{"compound": "ScHfMo4", "space_group": "F-43m", "method": "PBEsol", "remark": "without LO-TO splitting", "highest zone-center phonon [cm⁻¹]": 332}
{"compound": "Mo2SSe2Te", "space_group": "R3m", "system": "biaxial ε_∥ = -2.4%, (0001) plane", "method": "rVV10", "remark": "without LO-TO splitting", "highest zone-center phonon [cm⁻¹]": 412}
{"compound": "CsRbO2Cl", "space_group": "Cm", "method": "PBEsol", "remark": "without LO-TO splitting", "highest zone-center phonon [cm⁻¹]": 1184}
{"compound": "Ba3OSe2", "space_group": "C2/c", "method": "r2SCAN+rVV10", "remark": "without LO-TO splitting", "highest zone-center phonon [cm⁻¹]": 386}
{"compound": "HfTiAu2", "space_group": "P4mm", "method": "HSE06", "remark": "without LO-TO splitting", "highest zone-center phonon [cm⁻¹]": 260}
{"compound": "Be2SSe", "space_group": "I-42d", "system": "at 5 gigapascals", "method": "r²SCAN", "remark": "without LO-TO splitting", "highest zone-center phonon [cm⁻¹]": 667}
{"compound": "CdC10N2H8I2", "space_group": "Cmmm", "method": "r2SCAN+rVV10", "remark": "has imaginary modes; without LO-TO splitting", "highest zone-center phonon [cm⁻¹]": 3205}
{"compound": "In2Al2N3As", "space_group": "Pmm2", "method": "PBEsol", "remark": "without LO-TO splitting", "highest zone-center phonon [cm⁻¹]": 615}
{"compound": "BiInTa2O8", "space_group": "P-1", "method": "r²SCAN", "remark": "without LO-TO splitting", "highest zone-center phonon [cm⁻¹]": 872}
{"compound": "Li2YBiTe4", "space_group": "P2/m", "method": "PET-OMat-S (machine-learned potential)", "remark": "without LO-TO splitting", "highest zone-center phonon [cm⁻¹]": 201}
{"compound": "cubic BaNbO3", "method": "PBEsol", "remark": "without LO-TO splitting", "highest zone-center phonon [cm⁻¹]": 542}
{"compound": "PdSe2 (palladium diselenide)", "space_group": "Pa-3", "system": "at 4 gigapascals", "expt.": "PdSe2 (orthorhombic puckered pentagonal layered, Pbca) at ambient pressure: highest zone-centre phonon 271.5 cm⁻¹ (300 K, Raman)", "method": "PBEsol", "remark": "without LO-TO splitting", "highest zone-center phonon [cm⁻¹]": 208}